Computed values

r2SCAN+rVV10 run on Ca3SnCl2 [Immm] finished: hull distance = 142 meV/atom, cohesive energy Ec = 3.77 eV/atom, total density of states (TDOS) at EF = 0.05 per eV per atom, unrenormalized Sommerfeld coefficient γ0 = 0.72 mJ/(mol K²), ρ = 3.03 g cm⁻³, formation energy with SOC = -1.653 eV/atom
r2SCAN run on Y6Ir5Pd intermetallic [Immm] finished: hull distance = 0.0 meV/atom, cohesive energy Ec = 6.25 eV/atom, total density of states (TDOS) at EF = 0.36 per eV per atom, unrenormalized Sommerfeld coefficient γ0 = 10.2 mJ/(mol K²), ρ = 11.01 g cm⁻³, formation energy with SOC = -0.860 eV/atom
r2SCAN+rVV10 run on AgTe2 (silver telluride) [P6_3/mmc] finished: hull distance = 54 meV/atom, cohesive energy Ec = 2.71 eV/atom, total density of states (TDOS) at EF = 0.46 per eV per atom, unrenormalized Sommerfeld coefficient γ0 = 3.27 mJ/(mol K²), ρ = 6.56 g cm⁻³, formation energy with SOC = 0.009 eV/atom
r2SCAN run on ScMo2Al intermetallic [P4mm] finished: hull distance = 56 meV/atom, cohesive energy Ec = 4.93 eV/atom, total density of states (TDOS) at EF = 0.35 per eV per atom, unrenormalized Sommerfeld coefficient γ0 = 3.32 mJ/(mol K²), ρ = 6.45 g cm⁻³
r2SCAN run on La6PtAg5 intermetallic [Cmmm] finished: hull distance = 24 meV/atom, cohesive energy Ec = 4.05 eV/atom, total density of states (TDOS) at EF = 0.78 per eV per atom, unrenormalized Sommerfeld coefficient γ0 = 22.1 mJ/(mol K²), ρ = 8.00 g cm⁻³, formation energy with SOC = -0.416 eV/atom
r2SCAN run on Sr2PdZn3 intermetallic [Fmmm] finished: hull distance = 16 meV/atom, cohesive energy Ec = 2.41 eV/atom, total density of states (TDOS) at EF = 0.47 per eV per atom, unrenormalized Sommerfeld coefficient γ0 = 6.60 mJ/(mol K²), ρ = 5.40 g cm⁻³
r2SCAN run on TiNiCuAl intermetallic [F-43m] finished: hull distance = 0.0 meV/atom, cohesive energy Ec = 4.71 eV/atom, total density of states (TDOS) at EF = 0.45 per eV per atom, unrenormalized Sommerfeld coefficient γ0 = 4.24 mJ/(mol K²), ρ = 6.35 g cm⁻³
r2SCAN run on Y6CSe5 [C2/m] finished: hull distance = 0.0 meV/atom, cohesive energy Ec = 5.60 eV/atom, total density of states (TDOS) at EF = 0.40 per eV per atom, unrenormalized Sommerfeld coefficient γ0 = 11.4 mJ/(mol K²), ρ = 5.70 g cm⁻³
r2SCAN run on Zr2V3Mo [R-3m] finished: hull distance = 15 meV/atom, cohesive energy Ec = 5.22 eV/atom, total density of states (TDOS) at EF = 1.23 per eV per atom, unrenormalized Sommerfeld coefficient γ0 = 17.34 mJ/(mol K²), ρ = 7.02 g cm⁻³
r2SCAN run on Y8CuSe7 [Fm-3m] finished: hull distance = 4 meV/atom, cohesive energy Ec = 5.23 eV/atom, total density of states (TDOS) at EF = 0.55 per eV per atom, unrenormalized Sommerfeld coefficient γ0 = 20.8 mJ/(mol K²), ρ = 5.73 g cm⁻³
r2SCAN run on CaAg3In2 [P63/mmc] finished: hull distance = 49 meV/atom, cohesive energy Ec = 2.83 eV/atom, total density of states (TDOS) at EF = 0.43 per eV per atom, unrenormalized Sommerfeld coefficient γ0 = 6.00 mJ/(mol K²), ρ = 7.56 g cm⁻³
r2SCAN run on Y7Co4InGe12 (yttrium cobalt indium germanide) [P4/m] finished: hull distance = 0.0 meV/atom, cohesive energy Ec = 4.71 eV/atom, total density of states (TDOS) at EF = 0.43 per eV per atom, unrenormalized Sommerfeld coefficient γ0 = 24.0 mJ/(mol K²), ρ = 6.85 g cm⁻³
r2SCAN+rVV10 run on FrCuAmS3 (francium copper americium sulfide) [Cmcm] finished: hull distance = 0.0 meV/atom, total density of states (TDOS) at EF = 0.41 per eV per atom, unrenormalized Sommerfeld coefficient γ0 = 5.82 mJ/(mol K²), ρ = 6.50 g cm⁻³, formation energy with SOC = -1.414 eV/atom
r2SCAN run on BiCrS2 (bismuth chromium sulfide) [R-3m] finished: hull distance = 0.0 meV/atom, cohesive energy Ec = 3.68 eV/atom, total density of states (TDOS) at EF = 0.13 per eV per atom, unrenormalized Sommerfeld coefficient γ0 = 1.20 mJ/(mol K²), ρ = 6.16 g cm⁻³, formation energy with SOC = -0.740 eV/atom
r2SCAN run on Ni5Rh6Ga [Immm] finished: hull distance = 71 meV/atom, cohesive energy Ec = 4.96 eV/atom, total density of states (TDOS) at EF = 1.02 per eV per atom, unrenormalized Sommerfeld coefficient γ0 = 29.0 mJ/(mol K²), ρ = 10.73 g cm⁻³
r2SCAN run on CoPt [P4/nmm] finished: hull distance = 68 meV/atom, cohesive energy Ec = 5.27 eV/atom, total density of states (TDOS) at EF = 0.84 per eV per atom, unrenormalized Sommerfeld coefficient γ0 = 3.94 mJ/(mol K²), ρ = 15.98 g cm⁻³, formation energy with SOC = -0.059 eV/atom [lab value: CoPt (P4/mmm): density 15.7 g/cm³ (permanent-magnet alloy, 76.7 wt% Pt), formation enthalpy -26.8 kJ/mol (ordered)]
r2SCAN run on Ba5Ag2Bi [I4/mcm] finished: hull distance = 24 meV/atom, cohesive energy Ec = 2.77 eV/atom, total density of states (TDOS) at EF = 0.54 per eV per atom, unrenormalized Sommerfeld coefficient γ0 = 10.24 mJ/(mol K²), ρ = 5.59 g cm⁻³, formation energy with SOC = -0.484 eV/atom
r2SCAN run on Ta3Se4 (tantalum selenide) [C2/m] finished: hull distance = 75 meV/atom, cohesive energy Ec = 5.62 eV/atom, total density of states (TDOS) at EF = 0.42 per eV per atom, unrenormalized Sommerfeld coefficient γ0 = 7.00 mJ/(mol K²), ρ = 10.25 g cm⁻³, formation energy with SOC = -0.760 eV/atom
r2SCAN run on Pt3ZnB (platinum zinc boride) [R-3m] finished: hull distance = 0.0 meV/atom, cohesive energy Ec = 5.37 eV/atom, total density of states (TDOS) at EF = 0.17 per eV per atom, unrenormalized Sommerfeld coefficient γ0 = 2.05 mJ/(mol K²), ρ = 15.42 g cm⁻³, formation energy with SOC = -0.395 eV/atom
r2SCAN run on Y2Ru3Ga4 [Fmmm] finished: hull distance = 114 meV/atom, cohesive energy Ec = 4.74 eV/atom, total density of states (TDOS) at EF = 0.56 per eV per atom, unrenormalized Sommerfeld coefficient γ0 = 11.88 mJ/(mol K²), ρ = 7.81 g cm⁻³
r2SCAN run on NaCe4N5 (sodium cerium nitride) [C2/m] finished: hull distance = 0.0 meV/atom, cohesive energy Ec = 5.56 eV/atom, total density of states (TDOS) at EF = 0.93 per eV per atom, unrenormalized Sommerfeld coefficient γ0 = 21.8 mJ/(mol K²), ρ = 6.72 g cm⁻³
r2SCAN run on Mg3Pt intermetallic [P6_3cm] finished: hull distance = 0.0 meV/atom, cohesive energy Ec = 3.32 eV/atom, total density of states (TDOS) at EF = 0.46 per eV per atom, unrenormalized Sommerfeld coefficient γ0 = 4.28 mJ/(mol K²), ρ = 5.92 g cm⁻³, formation energy with SOC = -0.607 eV/atom [lab value: formation enthalpy -215.6 kJ/mol (powder, 298 K, solution calorimetry)]
r2SCAN run on Ag4Au3Zn4 intermetallic [Imm2] finished: hull distance = 41 meV/atom, cohesive energy Ec = 2.62 eV/atom, total density of states (TDOS) at EF = 0.24 per eV per atom, unrenormalized Sommerfeld coefficient γ0 = 6.4 mJ/(mol K²), ρ = 11.87 g cm⁻³, formation energy with SOC = -0.115 eV/atom
r2SCAN run on TiRuAs (titanium ruthenium arsenide) [P-62m] finished: hull distance = 35 meV/atom, cohesive energy Ec = 5.39 eV/atom, total density of states (TDOS) at EF = 0.95 per eV per atom, unrenormalized Sommerfeld coefficient γ0 = 6.72 mJ/(mol K²), ρ = 8.31 g cm⁻³
r2SCAN run on Sc2MgCoC (scandium magnesium cobalt carbide) [P4/mmm] finished: hull distance = 127 meV/atom, cohesive energy Ec = 4.69 eV/atom, total density of states (TDOS) at EF = 0.41 per eV per atom, unrenormalized Sommerfeld coefficient γ0 = 4.85 mJ/(mol K²), ρ = 3.86 g cm⁻³
r2SCAN run on Ca3Ag2In4 intermetallic [C2/m] finished: hull distance = 2 meV/atom, cohesive energy Ec = 2.90 eV/atom, total density of states (TDOS) at EF = 0.38 per eV per atom, unrenormalized Sommerfeld coefficient γ0 = 8.01 mJ/(mol K²), ρ = 5.74 g cm⁻³
r2SCAN run on Zr3AlC (zirconium aluminum carbide) [Pm-3m] finished: hull distance = 79 meV/atom, cohesive energy Ec = 6.26 eV/atom, total density of states (TDOS) at EF = 0.41 per eV per atom, unrenormalized Sommerfeld coefficient γ0 = 4.80 mJ/(mol K²), ρ = 5.63 g cm⁻³
r2SCAN run on ordered Ca2Hg0.5Cd0.5Pb [R-3m] finished: hull distance = 0.0 meV/atom, cohesive energy Ec = 2.58 eV/atom, total density of states (TDOS) at EF = 0.12 per eV per atom, unrenormalized Sommerfeld coefficient γ0 = 1.12 mJ/(mol K²), ρ = 6.46 g cm⁻³, formation energy with SOC = -0.671 eV/atom
r2SCAN run on Sc3Zr3In intermetallic [P6_3/m] finished: hull distance = 83 meV/atom, cohesive energy Ec = 4.65 eV/atom, total density of states (TDOS) at EF = 1.00 per eV per atom, unrenormalized Sommerfeld coefficient γ0 = 16.45 mJ/(mol K²), ρ = 5.28 g cm⁻³
r2SCAN run on Pd8BiAs2 (palladium bismuth arsenide) [P-1] finished: hull distance = 0.0 meV/atom, cohesive energy Ec = 4.06 eV/atom, total density of states (TDOS) at EF = 0.32 per eV per atom, unrenormalized Sommerfeld coefficient γ0 = 8.2 mJ/(mol K²), ρ = 11.26 g cm⁻³, formation energy with SOC = -0.322 eV/atom
r2SCAN run on NaAg2 intermetallic [Fd-3m] finished: hull distance = 0.0 meV/atom, cohesive energy Ec = 2.35 eV/atom, total density of states (TDOS) at EF = 0.27 per eV per atom, unrenormalized Sommerfeld coefficient γ0 = 1.92 mJ/(mol K²), ρ = 6.39 g cm⁻³ [lab value: Sommerfeld coefficient 2.7 mJ/(mol K²) (corrected for about 5 wt% of silver impurity, from the low-temperature heat capacity, on a polycrystal)]
r2SCAN+rVV10 run on RhSnS4 [P2/m] finished: hull distance = 99 meV/atom, cohesive energy Ec = 4.06 eV/atom, total density of states (TDOS) at EF = 0.41 per eV per atom, unrenormalized Sommerfeld coefficient γ0 = 5.76 mJ/(mol K²), ρ = 4.83 g cm⁻³, formation energy with SOC = -0.454 eV/atom